Crystal  Space group  experiment  Theory  Remark  Formation energy per atom [eV per atom]
TiTaRu2Al4  P4mm, #99  -  r²SCAN-L  -  -0.35
C11H12FIN4O3  P1, #1  -  rVV10  -  -0.30
Pd5GeSi  P4/mmm, #123  -  r2SCAN  -  -0.52
YbAl3  Pm-3m  formation enthalpy = -130 kJ/mol (by direct calorimetry)  LDA  doubtful: it includes the strain energy of another functional's geometry  -0.26